Mg2Si (Fm-3m): calculated and measured properties

TO phonon. Calculations give 282 cm⁻¹ with HSE06 hybrid DFT, 272 cm⁻¹ with DFT (PBE), 283 cm⁻¹ with PBE0, 294 cm⁻¹ with r²SCAN+D3, 270 cm⁻¹ with optB88-vdW, 277 cm⁻¹ with vdW-DF-cx, 246 cm⁻¹ with vdW-DF2, 308 cm⁻¹ with revPBE+D3, 289 cm⁻¹ with r²SCAN+D4, 275 cm⁻¹ with rev-vdW-DF2, 281 cm⁻¹ with revTPSS, 284 cm⁻¹ with r2SCAN meta-GGA, 287 cm⁻¹ with DFT-LDA and 280 cm⁻¹ with DFT (PBEsol). Experiment gives 278 cm⁻¹ (infrared absorption maximum).

Entropy at 300 K. Calculations give 77.19 J/(K mol Mg2Si) with PET-OMAD-S (machine-learned potential), 77.7 J/(K mol Mg2Si) with DFT (PBE), 75.45 J/(K mol Mg2Si) with DFT-LDA and 76.26 J/(K mol Mg2Si) with DFT (PBEsol). Experiment gives 75 J/(mol K) (standard entropy).

Bulk modulus. Calculations give 59.4 GPa with OFR2, 54.63 GPa with DFT (PBE), 59.6 GPa with SCAN, 57.48 GPa with SevenNet-l3i5 (machine-learned potential), 58.8 GPa with PBE0, 59.2 GPa with HSEsol, 49.68 GPa with MACE-MPA-0 (machine-learned potential), 52.9 GPa with PBEsol, Reuss's bound at 300 K, on the crystal relaxed again in that, 58.2 GPa with r2SCAN meta-GGA, 59.19 GPa with DFT-LDA, 61.8 GPa with LAK, 61.15 GPa with PET-OMat-S (machine-learned potential), 64 GPa with HSE06+D3 and 58.98 GPa with r²SCAN+SOC. Experiment gives 55 GPa.

Thermal expansion at 300 K. Calculations give 14.72 10⁻⁶/K with DFT (PBE), 14.5 10⁻⁶/K with PBEsol, quasi-harmonic to first order, 13.59 10⁻⁶/K with DFT-LDA, 13.82 10⁻⁶/K with first-order quasi-harmonic phonons in HSE06 (with r²SCAN's k-mesh correction), 13.8 10⁻⁶/K with r2SCAN meta-GGA, 13.76 10⁻⁶/K with r²SCAN, quasi-harmonic to first order, 13.98 10⁻⁶/K with DFT (PBEsol), 15.8 10⁻⁶/K with PET-OMAD, quasi-harmonic to first order (on a structure that the potential relaxed and DFT didn't), by a learned potential, 13.39 10⁻⁶/K with PET-OMAD-S (machine-learned potential) and 14.6 10⁻⁶/K with fully quasi-harmonic phonons in HSE06 (with r²SCAN's k-mesh correction). Measurements give 14.8 10⁻⁶/K (CaF2 type), 11.5 10⁻⁶/K (300 K) and 15.5 10⁻⁶/K.

Density. Calculations give 2 g/cm³ with rev-vdW-DF2, 2.014 g/cm³ with DFT (PBEsol), 2.01 g/cm³ with r²SCAN+rVV10, 2.01 g/cm³ with r²SCAN0, 2.02 g/cm³ with LAK, 1.981 g/cm³ with DFT (PBE), 2.01 g/cm³ with r2SCAN meta-GGA, 2.01 g/cm³ with r²SCANh, 2.03 g/cm³ with HSEsol and 2 g/cm³ with HSE06 hybrid DFT. Measurements give 1.99 g/cm³ (300 K), 1.94 g/cm³ (cubic, 298 K) and 1.95 g/cm³.

Melting point. Calculations give 1411 K with r2SCAN meta-GGA. Measurements give 1375 K and 1085 °C, or 1358 K (antifluorite).

Direct gap. Calculations give 2.79 eV with LAK, on the r²SCAN structure, 2.68 eV with GW (G0W0@r²SCAN), 2.36 eV with mBJ, 3.16 eV with PBE0, on the r²SCAN structure, 1.85 eV with DFT (PBE), 2.01 eV with sX-LDA, 2.57 eV with HSE06 hybrid DFT, 2.44 eV with GW (G0W0@PBE), 2.87 eV with TASK, 1.81 eV with DFT-LDA, 3.21 eV with PBE0, 2.49 eV with r2SCAN meta-GGA, 2.22 eV with v2-sregTM and 2.30 eV with GW (G0W0@LDA). Measurements give 2.17 eV (smallest direct gap).

C44. Calculations give 55.1 GPa with LAK, 49.7 GPa with PBE0, 47.97 GPa with DFT-LDA, 55.3 GPa with HSE06+D3, 43 GPa with RPBE, 50.41 GPa with r2SCAN meta-GGA, 51 GPa with MS2, 48.9 GPa with HSE06 hybrid DFT, 45.13 GPa with DFT (PBE), 52 GPa with revPBE+D3, 54.58 GPa with BLYP+D3(BJ), 52.3 GPa with r²SCAN0, 45.88 GPa with DFT (PBEsol) and 45.4 GPa with rev-vdW-DF2. Experiment gives 46 GPa and 46.4 GPa (300 K).

Mean speed of sound. Calculations give 5.56 km/s with r2SCAN meta-GGA. Measurements give 5.35 km/s (resonant ultrasound).

Band gap. Calculations give 0.57 eV with HSE06 hybrid DFT, 0.54 eV with DD-RSH-CAM, 0.16 eV with DFT-LDA, 0.64 eV with GW (G0W0@LDA), 0.57 eV with GW (G0W0@PBE), 0.77 eV with GW (G0W0@r²SCAN), 0.58 eV with mBJ, 0.61 eV with GW (G0W0@HSE06), 0.72 eV with HISS, 0.21 eV with DFT (PBE), 0.55 eV with GW (G0W0@PBEsol), 0.62 eV with G0W0@PBE, on the r²SCAN structure, 0.72 eV with HISS, on the r²SCAN structure and 1.27 eV with B3LYP, on the r²SCAN structure. Experiment gives 0.77 eV (extrapolated to 0 K), 0.8 eV (approximate value), 0.78 eV (antifluorite, indirect, extrapolated to 0 K, electrical measurements) and 0.71 eV (polycrystal).